Calculated properties

| Formula | Symmetry | Functional | Result | lab value |
|---|---|---|---|---|
| AuCu<sub>3</sub>Hf<sub>2</sub> | P4mm | r²SCAN | hull distance 74 meV per atom; cohesive energy E<sub>c</sub> 4.87 eV/atom; N(E<sub>F</sub>) 0.32 per eV per atom; bare electronic specific heat coefficient γ 4.50 mJ/(mol K²); calculated density 13.04 g/cm^3; formation enthalpy with spin-orbit coupling -0.248 eV/atom | - |
| Ta2Fe3Co | P63/mmc | r²SCAN | hull distance 44 meV per atom; cohesive energy E<sub>c</sub> 5.87 eV/atom; N(E<sub>F</sub>) 1.00 per eV per atom; bare electronic specific heat coefficient γ 14.16 mJ/(mol K²); calculated density 12.2 g/cm^3; formation enthalpy with spin-orbit coupling -0.099 eV/atom | - |
| Sn<sub>2</sub>Y | Cmcm | r²SCAN | hull distance 0.0 meV per atom; cohesive energy E<sub>c</sub> 4.19 eV/atom; N(E<sub>F</sub>) 0.39 per eV per atom; bare electronic specific heat coefficient γ 2.73 mJ/(mol K²); calculated density 6.85 g/cm^3; formation enthalpy with spin-orbit coupling -0.639 eV/atom | formation enthalpy -194.5 kJ/mol (direct isoperibol calorimetry) |
| Au<sub>2</sub>La<sub>6</sub>Ru | P2<sub>1</sub>/c | r²SCAN | hull distance 41 meV per atom; cohesive energy E<sub>c</sub> 4.59 eV/atom; N(E<sub>F</sub>) 0.99 per eV per atom; bare electronic specific heat coefficient γ 21.06 mJ/(mol K²); calculated density 7.59 g/cm^3; formation enthalpy with spin-orbit coupling -0.523 eV/atom | - |
| CaMgZn | Cmcm | r²SCAN | hull distance 32 meV per atom; cohesive energy E<sub>c</sub> 1.95 eV/atom; N(E<sub>F</sub>) 0.65 per eV per atom; bare electronic specific heat coefficient γ 4.62 mJ/(mol K²); calculated density 2.93 g/cm^3 | - |
| GeHf<sub>2</sub>N | P6<sub>3</sub>/mmc | r²SCAN | hull distance 119 meV per atom; cohesive energy E<sub>c</sub> 6.53 eV/atom; N(E<sub>F</sub>) 0.34 per eV per atom; bare electronic specific heat coefficient γ 3.16 mJ/(mol K²); calculated density 12.13 g/cm^3; formation enthalpy with spin-orbit coupling -1.185 eV/atom | - |
| BiGaMg | Pnma | r²SCAN+rVV10 | hull distance 140 meV per atom; cohesive energy E<sub>c</sub> 2.50 eV/atom; N(E<sub>F</sub>) 0.17 per eV per atom; bare electronic specific heat coefficient γ 1.17 mJ/(mol K²); calculated density 6.60 g/cm^3; formation enthalpy with spin-orbit coupling -0.009 eV/atom | - |
| Cu<sub>3</sub>Te<sub>8</sub> | R-3 | r²SCAN+rVV10 | hull distance 64 meV per atom; cohesive energy E<sub>c</sub> 2.92 eV/atom; N(E<sub>F</sub>) 0.67 per eV per atom; bare electronic specific heat coefficient γ 17.5 mJ/(mol K²); calculated density 7.32 g/cm^3; formation enthalpy with spin-orbit coupling 0.024 eV/atom | - |